Computed values

compound; symmetry; theory; volume [Å³ per atom]; experiment
Mg3SSe2; P3m1; r²SCAN; 25; -
Sc₃AlC (scandium aluminum carbide); P6₃/mmc; GGA-PBEsol; 18; -
ordered SrZr₀.₇₅Ti₀.₂₅O₃; P4/mmm; HSE; 14; -
intermetallic HfTa₃Mn₈; P3m1; r²SCAN; 15; -
TiSnS2Se2; P-3m1; r2SCAN+D3(BJ); 23; -
K₂MgHf₂Te₆ (potassium magnesium hafnium telluride); C2/m; r2SCAN+rVV10; 34; -
HfZrMoRh; F-43m; r²SCAN; 18; -
Mg2PdGaO6; R3; GGA-PBEsol; 10; -
Rb₃IF₈; P6₃mc; r²SCAN; 18; -
IrB; Cmcm; GGA-PBEsol; 11; -
MgGa₂O₄ (magnesium gallium oxide); R3m; PET-OMat-S (machine-learned potential); 11; -
CaIn₂O₄ (calcium indium oxide); Fd3̄m; r2SCAN+rVV10; 14; -
ScAuNiGa; P63mc; GGA-PBEsol; 16; -
Ba6PtN; P-31m; r2SCAN+rVV10; 49; -
NaEuTiNbO₆F; Imma; r²SCAN; 12; -
Pd₂Pt₇GaSb₂ (palladium platinum gallium antimonide); Cmmm; r²SCAN; 16; -
CuCr2S4; Fd-3m; r²SCAN; 17; volume = 16.88 Å³/atom (diffraction)
K₂SrOsO₆ (potassium strontium osmium oxide); Fm3̄m; SevenNet-l3i5+D3(BJ) (machine-learned potential); 16; -
AgGa4AlSe8; P-42m; r2SCAN+SOC; 25; -
intermetallic HfZrNiRh; F4̄3m; r²SCAN; 17; -
CsKHgF₆ (cesium potassium mercury fluoride); P3m1; r²SCAN; 18; -
SrCoCu4; P-6m2; GAM; 17; -
Co(BC₄N₄)₂·2H₂O; C2; r2SCAN+rVV10; 13; -
intermetallic Gd₃Ni₂Pb; Pmmn; r²SCAN; 25; -